GGA-PBEsol gives the Zn(Al) defect in orthorhombic Fe2CoAl [Pmmm, No. 47] (1/8 substitution) a length of lattice vector a of 2.815 Å, a lattice parameter b of 3.937 Å, a length of lattice vector c of 4.004 Å, an average nearest-neighbor distance at the 8-coordinate dopant site of 2.437 Å and a change in cell volume per atom of 0.116 %.
BLYP predicts that rhombohedral Na2SrGeS4 [R3c, No. 161] has a length of lattice vector a of 24.334 Å and a length of lattice vector c of 7.142 Å. Measurements on it find a = 23.543, c = 6.946 Å (296 K, diffraction).
r2SCAN+D3(BJ) gives monoclinic ZrSnSSe3 [Cm, No. 8] a length of lattice vector a of 6.537 Å, a lattice parameter b of 3.775 Å, a length of lattice vector c of 12.27 Å, a ρ of 5.255 g/cm3, a mean nearest-neighbour distance of 2.655 Å and a conventional unit-cell parameter β of 90.00 deg.
r²SCAN gives Ti substituting for Sn in chalcopyrite ZnSnAs2 [I-42d] (1 in 8) a length of lattice vector a of 5.855 Å, a length of lattice vector c of 11.68 Å, an average nearest-neighbor distance at the 4-coordinate dopant site of 2.487 Å and a change in cell volume per atom of -1.048 %.
revTPSS predicts that trigonal rubidium iron molybdate (RbFeMo2O8) [P-3m1, No. 164] has a length of lattice vector a of 5.737 Å and a length of lattice vector c of 7.659 Å. When RbFeMo2O8 (P-3m1) is measured, a = 5.69, c = 7.48 Å.
r²SCAN predicts that monoclinic Ag2SiS3 [P21/c, No. 14] has a length of lattice vector a of 6.628 Å, a lattice parameter b of 6.648 Å, a length of lattice vector c of 13.23 Å, a ρ of 4.391 g/cm3, a mean nearest-neighbour distance of 2.261 Å and a conventional unit-cell parameter β of 118.1 deg. As measured, it has a density of 4.3988 g/cm³ (monoclinic, calculated from X-ray cell).
r²SCAN predicts that the Nb(Ti) defect in tetragonal TiRh3In2 [P4/mmm, No. 123] (1/4 substitution) has a length of lattice vector a of 3.106 Å, a length of lattice vector c of 10.07 Å, an average nearest-neighbor distance at the 8-coordinate dopant site of 2.652 Å and a change in cell volume per atom of 1.091 %.
r²SCAN predicts that tetragonal Ti2SiAs3 [P-4m2, No. 115] has a length of lattice vector a of 3.520 Å and a length of lattice vector c of 7.814 Å.
r²SCAN predicts that NaAc2FeO6 [Fm-3m] (remark: not the ground state) has a length of lattice vector a of 7.942 Å, a ρ of 8.338 g/cm3 and a mean nearest-neighbour distance of 2.059 Å.
r²SCAN predicts that tetragonal NbWC [P4/nmm, No. 129] has a length of lattice vector a of 3.211 Å, a length of lattice vector c of 7.626 Å, a ρ of 12.20 g/cm3 and a mean nearest-neighbour distance of 2.101 Å.
r²SCAN predicts that rhombohedral Mg4Zn3 [R-3, No. 148] has a length of lattice vector a of 12.35 Å and a length of lattice vector c of 5.745 Å.
GGA-PBEsol gives a (11-20) slab of Mg3Pd (thickness ≈ 12 Å) a length of lattice vector a of 7.993 Å, a lattice parameter b of 8.327 Å, a mean nearest-neighbour distance of 2.655 Å and a thickness d from the bottommost to the topmost atom of 9.484 Å.
PBE0 gives orthorhombic ZrGeTe4 [Cmc21, No. 36] a length of lattice vector a of 4.008 Å, a lattice parameter b of 17.103 Å and a length of lattice vector c of 11.056 Å. When it is measured, a = 3.986, b = 15.95, c = 11.021 Å (orthorhombic layered, single crystal XRD, on the paper's own axes).
r²SCAN predicts that hexagonal LaPtSn [P-6m2, No. 187] ((11-20) plane strained biaxially by -3.6%) has a length of lattice vector a of 4.618 Å, a length of lattice vector c of 3.800 Å, a ρ of 10.34 g/cm3, a mean nearest-neighbour distance of 2.830 Å, a smallest first-neighbour distance of platinum of 2.699 Å and a longest Pt–neighbour distance in the first coordination sphere of 2.729 Å.
HSE gives monoclinic ordered Hg0.25Zn0.5Cd0.25S0.25Se0.75 [Cm, No. 8] ((001) plane strained biaxially by -1.5%) a length of lattice vector a of 13.55 Å, a lattice parameter b of 4.054 Å, a length of lattice vector c of 7.299 Å, a ρ of 5.972 g/cm3, a mean nearest-neighbour distance of 2.461 Å and a smallest first-neighbour distance of zinc of 2.391 Å.
r²SCAN predicts that TaNbBi2 [Pmm2] (+1% biaxial strain in the (010) plane) has a length of lattice vector a of 3.855 Å, a lattice parameter b of 3.767 Å, a length of lattice vector c of 12.71 Å, a ρ of 12.45 g/cm3, a mean nearest-neighbour distance of 2.875 Å and a smallest first-neighbour distance of niobium of 2.879 Å.